Q: What does r2SCAN meta-GGA give for Ag2Sr2TeSF2 in P4mm, no. 99?
A: The calculated least direct gap is 1.45 eV and the calculated band gap with spin-orbit coupling is 1.29 eV.

Q: What does r2SCAN+rVV10 and r2SCAN give for BaAsSe2 in C2, no. 5 (remark: signs depend on the cell's orientation)?
A: The piezoelectric stress coefficient (e34) is -0.23 C/m² and the piezoelectric stress coefficient (e36) is 0.00 C/m².

Q: What does r2SCAN meta-GGA give for ZnPd2Sr6 in P-31m, no. 162?
A: The colour CIELAB (L*) is 85, the colour CIELAB (a*) is -5, the colour CIELAB (b*) is 15 and the colour CIELAB (C*) is 16.

Task: estimate the r2SCAN meta-GGA result for Ac2OsO6 in P21/c.
Answer: largest spin moment within a sphere 0.81 μB, mean spin splitting in the top 1 eV of filled states 0.015 eV and mean spin splitting in the bottom 1 eV of empty states 0.009 eV

Q: What does HISS give for ZnAgNi2 in P4/mmm, no. 123 (at 6 GPa) (remark: without LO-TO splitting)?
A: The highest zone-center phonon is 258 cm-1.

Q: What does r2SCAN meta-GGA give for Mn12Hf in C2, no. 5?
A: The magnetic moment is 0.00 μB/atom.

Task: estimate the r2SCAN with HSE06 band edges result for HfO2 with a largely disordered BeTa metal gate, with 2 O/nm² at the interface (remark: a learned potential made the glass; doubtful).
Answer: hole barrier 4.089 eV

Measurements on Ru2Gd (P63/mmc) find a formation enthalpy of -65.1 kJ/mol (powder, direct synthesis calorimetry).
Q: What does HSE06+D3 give for C14 Ru2Gd?
A: The formation energy is -0.29 eV/atom.

Q: What does r2SCAN+rVV10 with HSE06 band edges give for a substitutional aluminum impurity at the silicon site (AlSi) in SiS2 in P21/c, no. 14 (remark: further charges may be stable)?
A: The unpaired electrons (charge 0) is 1 and the unpaired electrons (charge -1) is 0.00.

Task: estimate the r2SCAN+rVV10 result for P63mc MgTe(10-10) on Fm-3m BaF2(111).
Answer: work of separation 0.798 J/m², shortest distance across 1.90 Å and interface dipole 1.43 eV

Task: estimate the r2SCAN meta-GGA result for PtCuAuZn in Pmmm.
Answer: elastic constant (C11) 219 GPa, elastic constant (C12) 150 GPa, elastic constant (C13) 143 GPa, elastic constant (C22) 253 GPa, elastic constant (C23) 158 GPa and elastic constant (C33) 249 GPa

Task: estimate the HSE06 hybrid DFT result for a substitutional aluminum impurity at the zinc site (AlZn) in ZnSr2P2 in Cmc21, no. 36.
Answer: transition level above valence band (+1/0) 1.52 eV and transition level below conduction band (+1/0) 0.02 eV

Measurements on EuO (Fm-3m) find a = 5.141 Å (rock salt, undoped, insulating).
Q: What does DFT (PBE) give for rock-salt EuO?
A: The lattice constant a is 5.057 Å.

Q: What does r2SCAN meta-GGA give for V4Ti3Nb2 in P-3m1, no. 164 ((0001) biaxial strain, ε = +1%)?
A: The lattice constant a is 4.715 Å, the lattice constant c is 7.356 Å, the density is 6.251 g/cm³, the mean distance to the nearest neighbour is 2.341 Å, the shortest distance from V to its first shell of neighbours is 2.130 Å and the longest distance from V to its first shell of neighbours is 2.848 Å.

Q: What does HSE06 hybrid DFT give for Ni3PtCoFe3 in Fmmm, no. 69 (remark: doubtful: the cell isn't fully relaxed)?
A: The density of states within about 0.4 eV of the Fermi level is 0.271 states/eV per atom, the spin polarisation near the Fermi level is -23.76 % and the largest spin moment on one atom is 3.503 μB.

Q: What does r2SCAN+D4 give for V2O5 in C2/m, no. 12?
A: The exfoliation energy is 14.8 meV/Å².

Task: estimate the revTPSS result for CrRuFe2 in P4/mmm (remark: doubtful).
Answer: volume 11.6 Å³/atom

Task: estimate the r2SCAN+rVV10 result for OsAgCsBr6 in P312, no. 149.
Answer: field gradient's asymmetry (Cs) 0.00 and field gradient's asymmetry (Ag) 0.00

Task: estimate the r2SCAN+rVV10 shifted to the HSE06 gap result for Ba3SiO in Imma.
Answer: calculated onset above band gap 0.10 eV, onset of direct absorption at 10 per μm 1.10 eV, direct absorption at 589 nm 46 per μm and efficiency of an ideal solar cell 0.5 μm thick by direct absorption 6.4 %

Task: estimate the r2SCAN meta-GGA result for Ag3LaCa in Cmcm, no. 63.
Answer: permittivity at 633 nm (ε1) -9.1 and permittivity at 633 nm (ε2) 8.6

Q: What does r2SCAN meta-GGA give for AlGa2AsTe2S in Cm, no. 8 (remark: doubtful)?
A: The electron effective mass is 0.28 m_e.

Q: What does GW (G₀W₀@r2SCAN) give for MnBaSbF in P4/nmm, no. 129?
A: The calculated band gap is 1.62 eV.

Q: What does r2SCAN meta-GGA give for Pt8NiMn2 in C2/m, no. 12?
A: The quadrupole coupling size (Ni) is 14.3 MHz and the highest NQR line (Ni) is 7.53 MHz.

Task: estimate the r2SCAN meta-GGA result for GaFeNd3Se7 in P63, no. 173.
Answer: field gradient Vzz (Fe) 15.7 ×10²¹ V/m², field gradient's asymmetry (Fe) 0.09, field gradient Vzz (Ga) 0.62 ×10²¹ V/m², field gradient's asymmetry (Ga) 0.16, quadrupole coupling size (Ga) 2.55 MHz and highest NQR line (Ga) 1.28 MHz

Task: estimate the r2SCAN+rVV10 shifted to the HSE06 gap result for C10H12N2O6S2 in P21/c.
Answer: refractive index at long wavelengths 1.84, electronic permittivity 3.37, refractive index at 589 nm 1.90, birefringence at long wavelengths 0.299, birefringence at 589 nm 0.365 and Abbe number 16

Task: estimate the r2SCAN+rVV10 result for the Ir(111)/SnO2(101) interface.
Answer: spacing 1.96 Å

Q: What does r2SCAN meta-GGA give for Ta2SrBaO7 in Immm, no. 71?
A: The static dielectric constant is 47.7.

Q: What does r2SCAN meta-GGA give for the (100) surface of Ag2GaBS4 in I-4 (13.7 Å film)?
A: The surface electron affinity is 4.41 eV.

Q: What does SevenNet-l3i5 (machine-learned potential) give for MoKCsOF5 in Imm2, no. 44 ((010) biaxial strain, ε = -1%)?
A: The energy relative to the unstrained cell is 0.137 meV/atom and the mean in-plane stress, positive in tension is -0.105 GPa.

Task: estimate the r2SCAN meta-GGA result for Cu3Be8Si in R3m.
Answer: volume 9.0 Å³/atom

Task: estimate the SOGGA11 result for Ag7Pt5 in Pm, no. 6.
Answer: density of states within about 0.4 eV of the Fermi level 0.479 states/eV per atom

Task: estimate the r2SCAN meta-GGA result for Au2Cu4Ni3 in C2/m, no. 12.
Answer: states at the Fermi level 0.53 per eV per atom